Computed values

Y₂Ir₄ZnGa₃ in P-4m2, no. 115
functional: DFT (r2SCAN)
nearest-neighbour Ir–Ga distance: 2.42 Å
nearest-neighbour Ir–Zn distance: 2.50 Å
nearest-neighbour Y–Ga distance: 3.17 Å

Tb₃ONSe₂ in C2/m, no. 12, V_N center, in the growth that favours it most
functional: r2SCAN with HSE06 band edges
remark: further charges may be stable
formation energy (E_F = E_g/2): 0.06 eV

V3Cr3Ge2 in R32
functional: PET-OMat-S (machine-learned potential)
enthalpy of formation: -0.27 eV atom⁻¹

Ca₂OPo in P4/nmm, no. 129
functional: hybrid DFT (HSE06)
calculated lowest direct band-gap energy E_dir: 2.577 eV
shear modulus (VRH average): 23.75 GPa
Young's modulus (Voigt–Reuss–Hill average): 61.73 GPa
elastic constant C11: 85.72 GPa
elastic constant C12: 71.22 GPa
elastic constant C13: 17.68 GPa

Ti2FeAu in P4/mmm
functional: DFT (r2SCAN)
Drude plasma energy ħΩ_p: 4.53 eV
v_F,rms: 4.19 ×10⁵ m/s
product of electrical resistivity ρ and carrier mean free path λ: 10.6 ×10⁻¹⁶ Ω m²
lowest plasma frequency ω_p: 2.64 eV
highest plasma frequency ω_p in any direction: 5.23 eV
resistivity × MFP along the best axis: 8.14 ×10⁻¹⁶ Ω m²

C11H9F3N4O7S in P-1
functional: r2SCAN+rVV10
⟨V_Bader⟩(C): 9.1 Å3
⟨V_Bader⟩(H): 5.6 Å3
⟨V_Bader⟩(O): 16.8 Å3
⟨V_Bader⟩(N): 8.8 Å3
⟨V_Bader⟩(S): 4.7 Å3
⟨V_Bader⟩(F): 15.4 Å3

BaCeAuTeSe₂ in Cmcm, no. 63
functional: r2SCAN+rVV10
volume per atom: 30.4 Å^3/atom

Ca2YPaSb4 in P2/m
functional: r2SCAN shifted to the HSE06 gap + SOC
calculated energy difference ΔE (absorption onset minus band gap): 0.31 eV
direct absorption onset at α = 10 μm⁻¹: 1.08 eV
α at 589 nm (direct transitions only): 44 per μm
limiting efficiency of a 0.5-micrometre-thick solar cell based on the direct absorption spectrum: 3.7 %

LiCo₂P₃O₁₀ in P2₁/m, no. 11
functional: r2SCAN+U
B_0: 114 GPa

CaLuHf₂N₄ in R-3m, no. 166, wavelength: 1240, thickness: 10
functional: DFT (r2SCAN)
a*: 11
b*: -28
CIELAB chroma C*_ab: 30
flat-surface absorptance averaged over the solar spectrum: 49 %
daylight transmittance at a film thickness of 10 nm: 95 %
hyperbolic window width ΔE: 0.02 eV

Heusler YPd₂Sn, at 10 GPa
functional: DFT (r2SCAN)
volume per atom: 17.9 Å^3/atom
measured: YPd2Sn (Fm-3m) at ambient pressure: volume = 18.96 Å³/atom (diffraction)

SrSc₂Se₄ in Pnma, no. 62
functional: hybrid DFT (HSE06)
calculated smallest valence-to-conduction band separation at the same k-point: 1.80 eV

CdSO₄·H₂O in P2₁/c, no. 14
functional: DFT (r2SCAN)
maximum phonon wavenumber: 3344 cm-1
highest long-wavelength LO phonon frequency ω_LO: 3344 cm-1
arithmetic mean of the phonon frequencies: 737 cm-1
Debye temperature from the mean lattice vibrational frequency: 1414 K
max. phononic bandgap width: 1557 cm-1
ZPVE: 137.0 meV atom⁻¹

PtInSi2 in P1
functional: DFT (r2SCAN)
enthalpy of formation: -0.32 eV atom⁻¹

Li₂BaTiS₄ in I-42m, no. 121
functional: hybrid DFT (HSE06)
calculated band gap: 3.17 eV

C₁₄H₁₀Br₂CuN₄ in P2₁/c, no. 14
functional: hybrid DFT (HSE06)
calculated band gap: 2.76 eV

MnWO3 in R-3
functional: hybrid DFT (HSE06)
calculated smallest valence-to-conduction band separation at the same k-point: 0.64 eV

Ca₂AuSi in P2₁/m, no. 11
functional: DFT (r2SCAN)
electric field gradient V_zz at Si: 1.56 ×10²¹ V/m²
(V_xx − V_yy)/V_zz at the Si site: 0.60

AgP₂ in P2₁/c, no. 14
functional: DFT (r2SCAN)
calculated smallest valence-to-conduction band separation at the same k-point: 0.89 eV

SrV₄O₁₀ in P-1, no. 2
functional: r2SCAN+U
ρ_calc: 3.89 g/cm3
energy relative to the most stable decomposition products: -8 meV atom⁻¹

BeHg₃Te₄ in P-43m, no. 215
functional: DFT (r2SCAN)
volume per atom: 31.8 Å^3/atom

Pd₅Ag in P4/mmm, no. 123, V_Pd× center (site 2 of 3), 54-atom cell, Pd-rich
functional: DFT (PBEsol)
formation energy: 1.43 eV

Ge2SiS4 in P21/c
functional: r2SCAN + SOC
spin-orbit-induced spin splitting in the valence band: 0.00 meV
α (VB spin splitting): 0.00 eV Å
spin-splitting energy ΔE (CB): 0.00 meV
SOC-induced spin-splitting parameter α (conduction band): 0.00 eV Å

ordered In₀.₇₅Ga₀.₂₅ in Pmmn, no. 59
functional: DFT (r2SCAN)
bare intraband plasma frequency ħω_p: 7.49 eV
minimum unscreened plasma energy over polarizations: 6.59 eV
lowest plasmon frequency: 11.52 eV
localised surface plasmon Q factor (−ε_1/ε_2) for 633 nm light: 1.7
absorptance averaged over the solar spectrum in the opaque limit: 14 %
visible light transmission (VLT) through a 10 nm film: 12 %